Ca5GeSi2 (space group I4/mcm) by DFT (r2SCAN) -> formation energy -0.63 eV per atom
ScNbCo2 (space group P4/mmm) by r2SCAN + spin-orbit coupling -> orbital moment μ_L of Sc for spins parallel to the c axis -0.004 μ_B, orbital moment μ_L of Nb for spins parallel to the c axis 0.003 μ_B, orbital moment μ_L of Co for spins parallel to the c axis 0.048 μ_B, Co orbital magnetic moment (spin quantization axis along a) 0.048 μ_B
TlGa3Al2Sb6 (space group P3m1) by DFT (r2SCAN) -> lowest optical phonon frequency at Γ (imaginary shown as negative) 22.67 1/cm
Ti6MoFe5 (space group Cmmm) by DFT (r2SCAN) -> mean atomic volume 13.8 A^3/atom
FeAuO4 (space group I41md) by r2SCAN+U shifted to the HSE06 gap -> calculated optical absorption onset relative to E_g 0.47 eV, threshold energy for direct absorption of 10 per micrometer 2.36 eV, direct-transition absorption coefficient α(589 nm) 2.3 per μm, ideal solar cell efficiency η (thickness L = 0.5 μm, direct absorption) 16.7 %
Mg13HgSi7 (space group R3), temperature: 300, bands: hse06, carriers: holes, doping: 19 by perturbation theory (r2SCAN) -> AMSET input high-frequency relative permittivity 15.1
CdBe4Te5 (space group I-4m2), H interstitial defect (H_i) by r2SCAN, against HSE06's band edges -> defect donor level below the conduction band edge 1.82 eV, acceptor ionization energy 0.68 eV, depth of the deepest CTL from the closest band edge 0.68 eV, formation energy of interstitial H⁺ with the Fermi level at the valence band maximum (H2 gas reference) 1.43 eV
La3Cu2Al7 (space group R-3m) by DFT (r2SCAN) -> incompressibility 81 GPa
ordered Sr0.5Ca0.5TiGeO5 (space group P21) by DFT (r2SCAN) -> elastic stiffness C11 191 GPa, elastic stiffness C12 72.6 GPa, elastic stiffness C13 62.9 GPa, elastic stiffness C22 271 GPa, elastic stiffness C23 76.6 GPa, elastic stiffness C33 204 GPa
ordered BaHg0.5Zn0.5OSe (space group P3m1) by DFT (r2SCAN) -> V_zz at the Zn nucleus -8.28 ×10²¹ V/m², (V_xx − V_yy)/V_zz at the Zn site 0.00, Zn quadrupolar coupling magnitude 24.4 MHz, highest nuclear quadrupole resonance frequency of zinc 7.33 MHz
EuDyPd2In4 (space group Amm2) by DFT (r2SCAN) -> local magnetic moment on Eu excluding the Dy 4f moments 6.78 μ_B, site moments without the 4f moments of Dy (Dy) 0.03 μB
Ga4BP4Sb (space group R3m), at a pressure of 12 GPa by PET-OMAD-S (machine-learned potential) (remark: without LO-TO splitting) -> highest-frequency Γ mode without LO–TO splitting 600 1/cm
HgIn2S4 (space group Fd-3m) by AM05 -> mean atomic volume 23.1 A^3/atom; vs expt.: volume = 22.57 Å³/atom (diffraction)
LaMnC (space group P-1) by DFT (r2SCAN) -> theoretical density 6.31 g/cm^3
V6WMn2 (space group C2/m) by DFT (r2SCAN) -> V 3d PDOS at E_F (states/eV/V atom) 0.78, W 5d PDOS at E_F (states/eV/W atom) 0.36, Mn 3d PDOS at E_F (states/eV/Mn atom) 0.33
KMgCrTe3 (space group P21/m) by r2SCAN+rVV10 -> Mg quadrupolar coupling magnitude 4.40 MHz, highest nuclear quadrupole resonance frequency of magnesium 1.29 MHz, V_zz at the Cr nucleus 2.23 ×10²¹ V/m², (V_xx − V_yy)/V_zz at the Cr site 0.19, Cr quadrupolar coupling magnitude 8.08 MHz, highest nuclear quadrupole resonance frequency of chromium 4.06 MHz
BaAg2Sn2 (space group I4/mmm) by DFT (r2SCAN) -> theoretical density 7.25 g/cm^3; vs expt.: density = 7.47 g/cm³ (ThCr2Si2 type, X-ray density, X-ray diffraction)
BaCa2VF8 (space group P2/m) by r2SCAN + spin-orbit coupling -> V orbital moment for magnetization along the b axis -0.029 μ_B
La3ScGe2 (space group Immm) by DFT (r2SCAN) -> ε″ (interband, 3 eV) 13, ε″ (interband, 5 eV) 7.8
HoB12 (space group Fm-3m) by DFT (r2SCAN) -> critical temperature T_c (Coulomb pseudopotential μ* = 0.10, 4f moments excluded) 0.13 K, critical temperature T_c (Coulomb pseudopotential μ* = 0.16, 4f moments excluded) 0.00 K
Pm-3m LaPb3(110) on F-43m VFeSb(110) by r2SCAN+rVV10 (remark: this method failed a lab check: work of separation) -> work of interfacial separation 1.87 J/m²
Ti2Au3 (space group I4/mmm) by r2SCAN-L -> total magnetic moment per atom 0.34 μ_B/atom
CaMgAu5 (space group I-4m2) by DFT (r2SCAN) -> EPC constant λ 0.39, partial λ of the lowest three phonon branches relative to λ_tot 33 %, superconducting transition temperature 0.12 K, superconducting Tc from anisotropic theory 0.16 K, Tc (McMillan) 0.14 K, superconducting transition temperature from the Allen–Dynes formula 0.14 K
ordered Mg0.75Zn0.25S (space group P-43m) by DFT (r2SCAN) -> electronic dielectric permittivity ε_el (r2SCAN meta-GGA) 4.13